Calculated properties

| Compound | Symmetry | Case | Functional | Remark | Average volume per atom [Å^3/atom] | observed |
|---|---|---|---|---|---|---|
| ordered In$_{0.875}$Ga$_{0.125}$Se$_{0.5}$S$_{0.5}$ | P3m1, #156 | - | HSE06+D3 | - | 27.9 | - |
| V2Ni3PtSi6 | Fmm2 | - | DFT-r2SCAN | - | 14.0 | - |
| GeS$_{1.25}$Se$_{0.75}$ | Fdd2, #43 | statistically disordered mixed crystal | r2SCAN+rVV10 | - | 26.8 | - |
| Ca$_{2}$MgPt$_{2}$In$_{3}$ | Cm, #8 | - | DFT-r2SCAN | - | 22.6 | - |
| Mo$_{2}$VSi$_{3}$ | Amm2, #38 | - | SevenNet-l3i5 (machine-learned potential) | - | 13.6 | - |
| alpha-titanium | - | uniaxial strain ε = -1% along [11-20] | MACE-MPA-0 (machine-learned potential) | - | 17.2 | unstrained Ti (P63/mmc): volume 17.66 Å³/atom (diffraction) |
| Ag2BiSnTe4 | P2/m | - | r2SCAN+rVV10 | - | 28.1 | - |
| Sr$_{3}$MgIr$_{8}$ | R3m, #160 | - | DFT-r2SCAN | - | 18.4 | - |
| Ba2La2O5 | P21/c | - | DFT-HSE06 | - | 18.1 | - |
| ordered Mg$_{0.2}$Zn$_{0.8}$Se$_{0.2}$Te$_{0.8}$ | R3m, #160 | at a pressure of 4 GPa | WC | - | 26.0 | - |
| RuIr$_{7}$ | Fm-3m, #225 | - | GFN1-xTB (tight binding) | - | 15.0 | - |
| Fr2ZnTiS4 | Fddd | - | r2SCAN+rVV10 | - | 31.6 | - |
| Ti6Y2N | P-3m1 | at 3 GPa | DFT-r2SCAN | - | 18.3 | - |
| K$_{2}$Ni$_{2}$CoO$_{6}$ | C2/m, #12 | - | r2SCAN+U | - | 12.1 | - |
| VNi$_{12}$Al$_{3}$ | P4/mmm, #123 | - | DFT-r2SCAN | - | 10.9 | - |
| CoOs$_{2}$F$_{12}$ | P-1, #2 | - | r2SCAN+U+rVV10 | - | 12.7 | - |
| YGaAl2 | P4/mmm | - | DFT-r2SCAN | - | 19.0 | - |
| CrFeCoPb | F-43m | - | DFT-r2SCAN | doubtful: the cells may be in different spin or electronic states, so their differences needn't come from the stated change | 14.2 | - |
| KSrSb | F-43m, #216 | - | PET-OMat-S (machine-learned potential) | - | 43.4 | - |
| MnNb$_{4}$C$_{2}$S$_{4}$ | P2/m, #10 | - | DFT-r2SCAN | - | 15.4 | - |
| YNi$_{4}$Au | F-43m, #216 | - | DFT-r2SCAN | - | 13.8 | - |
| Ca$_{2}$Pt$_{3}$O$_{8}$ | R-3m, #166 | - | DFT-r2SCAN | - | 13.2 | volume 13.13 Å³/atom (diffraction) |
| VPdSi$_{2}$ | P4/mmm, #123 | - | SG4 | - | 13.1 | - |
| Li4AgNI2 | Immm | - | rev-vdW-DF2 | - | 21.5 | - |
| Ag$_{3}$Bi$_{3}$SnS$_{8}$ | R-3m, #166 | - | DFT-r2SCAN | - | 23.3 | - |
| LiBa$_{2}$Sr$_{2}$AlMo$_{2}$O$_{12}$ | I4$_{1}$/amd, #141 | - | HSEsol | - | 12.0 | - |
| CaAu$_{2}$O$_{4}$ | I4$_{1}$/a, #88 | - | DFT-r2SCAN | - | 13.0 | volume 12.86 Å³/atom (diffraction) |
| Mn4Co3Po | P4mm | - | DFT-r2SCAN | - | 16.0 | - |
| LiBaAuSe$_{2}$ | Cmme, #67 | - | r2SCAN+rVV10 | - | 24.8 | - |
| ordered Sb$_{0.5}$P$_{0.5}$As$_{2}$Al$_{2}$ | Imm2, #44 | at a pressure of 4 GPa | DFT-PBEsol | - | 22.8 | - |
| BaSr2TiSn2O9 | P3m1 | - | DFT-HSE06 | - | 13.0 | - |
| tantalum diantimonide (TaSb$_{2}$) | P4/nmm, #129 | - | DFT-r2SCAN | - | 22.8 | - |